DFT results

At the DFT-PBEsol level, inverse perovskite lithium barium fluoride shows a lowest optical-branch frequency at the BZ center (negative for an imaginary mode) of 128.7 cm⁻¹, a lattice thermal conductivity (κxx + κyy + κzz)/3 at 300 K of 2.797 W/m·K and a κl,avg (300 K, no isotope scattering) of 2.806 W/m·K.
At the r²SCAN+rVV10 level, A-type neodymium oxide shows a bulk modulus B0 of 139 GPa. In the lab, it shows a bulk modulus of 136 GPa (powder, high-pressure equation of state).